When undoped BeS (F-43m) is measured, the band gap is 5.5 eV. A Br-on-S substitution in zinc-blende BeS (3.7% Br doping) was studied in SOGGA, where its calculated width of the largest electronic gap close to EF equals 2.783 eV and its calculated highest occupied to lowest unoccupied eigenvalue gap equals 0.000 eV.

Ag2HgGeSe3Te [Cm] was studied in HISS, where its calculated width of the largest electronic gap close to EF equals 0.697 eV and its calculated highest occupied to lowest unoccupied eigenvalue gap equals 0.697 eV.

A neutral vacancy on the O sublattice (next to 2 Cd, 2 Mg and 2 Zn) in Mg6CdZnO8 [Cmmm] (simulation box of 32 atoms) was studied in DD-r2SCANH, where its calculated width of the largest electronic gap close to EF equals 3.614 eV and its calculated highest occupied to lowest unoccupied eigenvalue gap equals 3.614 eV.

A Mg-on-Li substitution in layered LiRhO2 (1 in every 13 substituted) was studied in HSE06 (remark: doubtful: a hybrid seldom loses a moment, so this one has probably kept a false state from its start), where its calculated width of the largest electronic gap close to EF equals 3.147 eV, its calculated highest occupied to lowest unoccupied eigenvalue gap equals 0.000 eV, its total magnetization of the cell equals 0.000 μ_B and its largest atomic spin magnetic moment equals 0.000 μ_B.

A Hg-on-Zn substitution in ZnBi2MnO6 [R3] (1 in every 4 substituted) was studied in TPSSh, where its calculated width of the largest electronic gap close to EF equals 1.731 eV, its calculated highest occupied to lowest unoccupied eigenvalue gap equals 1.731 eV, its total magnetization of the cell equals 12 μ_B and its largest atomic spin magnetic moment equals 2.772 μ_B.

When undoped Li2O (Fm-3m) is measured, the band gap is 8.0 eV. A B-on-Li substitution in Li2O [Fm-3m] (1 in every 32 substituted) was studied in r2SCAN, where its calculated width of the largest electronic gap close to EF equals 3.952 eV and its calculated highest occupied to lowest unoccupied eigenvalue gap equals 3.952 eV.

Within HSE06, KInCl3 [R3] is found to have a calculated width of the largest electronic gap close to EF of 3.298 eV and a calculated highest occupied to lowest unoccupied eigenvalue gap of 3.298 eV.

A neutral vacancy on the O sublattice in CsPdO6I [P312] (simulation box of 27 atoms) was studied in r2SCAN, where its calculated width of the largest electronic gap close to EF equals 0.865 eV and its calculated highest occupied to lowest unoccupied eigenvalue gap equals 0.865 eV.